Calculated properties

## RuPdAs6 (space group Pn-3, No. 201)
r2SCAN, at 300 K with vibrations results
V(300 K) from r2SCAN with phonon contributions: 19.69 Å³/atom

## Lu2ZrO5 (space group Cmc21, No. 36)
r2SCAN, at 300 K with vibrations results
V(300 K) from r2SCAN with phonon contributions: 15.04 Å³/atom

## K2MnSe2 (space group Ibam, No. 72)
r2SCAN+rVV10, at 300 K with vibrations results
V(300 K) from r2SCAN with phonon contributions: 29.94 Å³/atom
observed: volume 30.44 Å³/atom (diffraction)

## YBO3 (space group R-3c, No. 167)
r2SCAN, at 300 K with vibrations results
V(300 K) from r2SCAN with phonon contributions: 11.96 Å³/atom
observed: YBO3 (Cmcm): volume 10.89 Å³/atom (diffraction)

## YB4 (space group P4/mbm, No. 127)
r2SCAN, at 300 K with vibrations results
V(300 K) from r2SCAN with phonon contributions: 10.26 Å³/atom
observed: volume 10.16 Å³/atom (diffraction)

## Dy5SnSe4 (space group I4/m, No. 87)
r2SCAN+rVV10, at 300 K with vibrations results
V(300 K) from r2SCAN with phonon contributions: 24.85 Å³/atom

## rutile GeO2 (space group P42/mnm, No. 136)
r2SCAN, at 300 K with vibrations results
V(300 K) from r2SCAN with phonon contributions: 9.40 Å³/atom
observed: volume 9.26 Å³/atom (diffraction)